Calculated properties

- NiTe2 (No. 205): r²SCAN shear modulus μ 45.2 GPa, E 104 GPa, ν 0.15, density 7.70 g/cm³, bulk modulus B 50.1 GPa, universal anisotropy index A^U 0.00 [measured: NiTe2 (P-3m1): bulk modulus 53.3 GPa (synchrotron powder XRD at room temperature); NiTe2 (hexagonal, P-3m1): density 7.575 g/cm³ (300 K)]
- Bi5Cu2O12 (No. 12): r²SCAN ΔEf -1.0 eV/atom